Computed values

formula, symmetry, system, functional, remark, result, expt.
K2CaBeF6, I-42m, -, "the learned potential PET-MAD, at its own relaxed structure and not DFT's", -, equilibrium volume predicted by a machine-learned interatomic potential 15.11 Å^3/atom; MLIP formation energy (MLIP-relaxed structures) -3.513 eV per atom; MLIP energy above competing phases (MLIP-relaxed structures) 103 meV/atom, -
AlBN2, #160, "(11-20)-plane biaxial strain: -3%, cell clamped out of plane", DFT-PBE, -, calculated VBM–CBM gap 3.1 eV, -
TiSi3C4, #115, (001) in-plane biaxial strain of +2%, GFN1-xTB (tight binding), doubtful, m_e* 4.90 mₑ, -
α-LiBi, -, -, r2SCAN+rVV10, -, D_calc 7.63 g/cm³; decomposition energy ΔE_d (compound minus competing phases) 11 meV/atom; cohesive energy 2.49 eV per atom; electronic density of states at the Fermi level N(E_F) 0.31 per eV per atom, "density 7.43 g/cm³ (tetragonal, X-ray)"
KLiZrF6, #129, -, DFT-r2SCAN, -, calculated direct band gap 7.49 eV, -
NiMn(PO4)2, #12, -, DFT-r2SCAN, -, cell volume per atom 10 Å^3/atom, -
hcp Y, -, (0001) in-plane biaxial strain of +1.5%, PET-OMat-S (machine-learned potential), -, softest optical mode frequency at q = 0 (negative if unstable) 82.16 1/cm, -
hexagonal ZrRuP, -, -, DFT-r2SCAN, -, D_calc 8.12 g/cm³; decomposition energy ΔE_d (compound minus competing phases) 17 meV/atom; cohesive energy 6.33 eV per atom; electronic density of states at the Fermi level N(E_F) 0.76 per eV per atom, -
Cs4CoTe2I2, #71, -, r2SCAN+rVV10, -, cell volume per atom 45 Å^3/atom, -
TaWMo2, Fm-3m, -, DFT-PBEsol, -, softest optical mode frequency at q = 0 (negative if unstable) 166.3 1/cm; λ 0.262; electron MFP at 300 K 17.75 nm, -
GeAs2S, Pmmn, -, r2SCAN+D4, -, calculated E_P at the smallest direct gap 1.21 eV, -
LuCu2Si2, #139, -, DFT-PBEsol, -, C33 231.2 GPa; C44 92.70 GPa; ν_VRH 0.259; longitudinal sound speed in the polycrystalline material 5.373 km s⁻¹; polycrystalline transverse sound velocity 3.064 km s⁻¹; Debye temperature from elastic constants 412.7 K, "Debye temperature 376 K (polycrystal, calorimetric, from low-temperature T^3 term, low-temperature specific heat)"
Li9Cu5Si5, #160, -, DFT-r2SCAN, -, R at 532 nm 30 %; visible light transmittance of a film 10 nm thick 54 %; variation of reflectance R with polarisation at 532 nm 4 points, -
zinc-blende InP, #216, -, LDA (VWN), -, calculated VBM–CBM gap 0.4 eV, "band gap 1.35 eV (sphalerite, at Γ)"
ScAlSe3, C2/m, -, "r2SCAN, of the electrons alone, at long wavelengths", -, refraction index 2.639; linear birefringence 0.104, -
LiCa3N, #194, -, r2SCAN+rVV10, -, cell volume per atom 28 Å^3/atom, -
HfZr3Al2C2, P3m1, -, PET-OMat-S (machine-learned potential), -, C44 83.61 GPa; ν_VRH 0.214; longitudinal sound speed in the polycrystalline material 6.095 km s⁻¹; polycrystalline transverse sound velocity 3.676 km s⁻¹; Debye temperature from elastic constants 468.6 K, -
Li2TiVN3, #160, -, DFT-r2SCAN, -, largest atomic magnetic moment 1.02 μ_B; magnetization 0.00 T; magnitude of the spin polarisation P at the Fermi energy 0.0 %; energy gain of the FM state over the most stable alternative spin configuration -91 meV per magnetic atom, -
Co3FeGaSe6, #173, -, DFT-r2SCAN, -, D_calc 5.11 g/cm³; cohesive energy 3.72 eV per atom, -
tetragonal perovskite PbTiO3, -, P = 12 GPa, DFT-PBEsol, -, softest optical mode frequency at q = 0 (negative if unstable) 33.99 1/cm, -
Mg2Si, #225, -0.75% uniaxial strain parallel to [110], DFT-PBE, -, energy relative to the unstrained structure 0.429 meV/atom; uniaxial stress σ (positive in tension) -0.814 GPa, -
α-CuGaO2, -, -, vdW-DF-cx, without LO-TO splitting, highest optical phonon frequency at Γ 693 1/cm, "highest zone-centre phonon 729 cm⁻¹ (rhombohedral delafossite, Raman spectroscopy)"
Li2Mo2O7, #12, -, DFT-r2SCAN, -, calculated VBM–CBM gap 3.2 eV, -
TlCaF5, P4/mmm, -, optB86b-vdW, -, net magnetic moment μ 0.0 Bohr magnetons per atom, -
Ba5P4, #62, -, DFT-PBEsol, -, distance from barium to the furthest atom in its first coordination sphere 3.996 Å, -
CaCuGe, #187, -, "r2SCAN, for the best-conducting or the mean polarisation", -, lowest plasmon resonance energy (max-conductivity or avg. polarization) 2.18 eV, -
Ni3Cd2S2, #166, -, DFT-PBEsol, -, phonon-limited temperature coefficient of resistivity α (300 K) 0.37 % per K, -
Ba3BiN, Pm-3m, -, DFT-PBEsol, -, formation energy per atom -0.8 eV per atom, -
Bi2HgTe2Se2, #166, -, optB88-vdW, -, cell volume per atom 31 Å^3/atom, -
CaLaPd, Pnma, -, DFT-r2SCAN, -, formation energy per atom -0.5 eV per atom, -
TiB4, Cmcm, -, DFT-PBE, -, cell volume per atom 8 Å^3/atom, -
CdCl2, #166, +2.4% uniaxial strain parallel to [11-20], PET-MAD-S 1.6+D3(BJ) (machine-learned potential), -, "softest optical mode frequency at q = 0 (negative if unstable) 130.4 1/cm; isotropic average of the lattice thermal conductivity tensor at 300 K 2.379 W/(m K); lattice thermal conductivity κ_⊥ (normal to c) at 300 K 3.063 W/(m K); lattice thermal conductivity parallel to c (300 K) 1.012 W/(m K); κ_l,avg (300 K, no isotope scattering) 2.397 W/(m K)", -